Simulation summary

AlLaCaSiN4 (P21, no. 4)
functional: an estimate of Ce³⁺'s light (PBEsol ΔSCF and a learned potential's force constants)
estimated Ce³⁺ Stokes shift: 0.22 eV
estimated PL linewidth of each Ce(III) doublet component at T = 300 K: 190 meV

CaHf(CN2)3 (R3c)
functional: an estimate of Ce³⁺'s light (r2SCAN+U ΔSCF and a learned potential's force constants)
estimated Ce³⁺ Stokes shift: 0.19 eV
estimated PL linewidth of each Ce(III) doublet component at T = 300 K: 183 meV